First-principles data

Calculations on AlCu (space group P4/mmm) with PBEsol yield a volume of 13.0 Å³/atom. When AlCu (C2/m) is measured, the volume is 14.03 Å³/atom (diffraction).
Calculations on PRhSe (space group Pmn2₁) with r2SCAN yield a density of 6.94 g/cm³, an energy above competing phases of 45 meV/atom and a cohesive energy of 4.50 eV/atom. As measured, PRhSe (pyrite-type derivative) has a density of 7.26 g/cm³ (298 K, ordered, X-ray density).
With PBEsol with the coupling to phonons, we obtain for Hf2ZnH2 (space group I4/mmm) a Sommerfeld coefficient γ of 5.99 mJ/(mol K²).
Calculations on ordered Na₀.₂Li₀.₈H (space group I4/m) with r2SCAN yield a volume of 9.3 Å³/atom.
Calculations on HSTl (space group P2₁) with HSE06+D3 yield a theoretical least direct gap of 2.43 eV, a density of 6.14 g/cm³ and an energy above competing phases of 24 meV/atom.
With r2SCAN, we obtain for a neutral native Te interstitial in marcasite FeTe₂ (space group Pnnm) (24 atoms/cell) a density of states within about 0.4 eV of the Fermi level of 0.487 states/eV per atom, a spin polarisation near the Fermi level of 15.76 %, a net spin moment of the cell of 4.544 μB and a largest spin moment on one atom of 1.633 μB.
With r2SCAN, we obtain for CdCs₂O₂ (space group Pbcn) a density of 5.67 g/cm³ and a cohesive energy of 2.86 eV/atom.
With r²SCAN+rVV10, we obtain for CaCd₂P₂ (space group P3̄m1) a volume of 22.1 Å³/atom. In experiments on it, the volume is 22.28 Å³/atom (diffraction).
With HSE06, we obtain for KSbSn (space group P6₃mc) a theoretical least direct gap of 0.72 eV.
With r2SCAN, we obtain for zinc-blende BeS (space group F4̄3m) a bulk modulus of 96 GPa. In the lab, it shows a bulk modulus of 105 GPa.
With r²SCAN+rVV10, with faces that a learned potential relaxed and DFT didn't, we obtain for La₂S₂Te (space group P3̄m1) a formation energy of a 5 nm particle, from slabs that a learned potential relaxed and DFT didn't of -2.187 eV per atom.
Calculations on MnCo3N (space group Pm-3m) with PBE yield a theoretical band gap of 0.00 eV.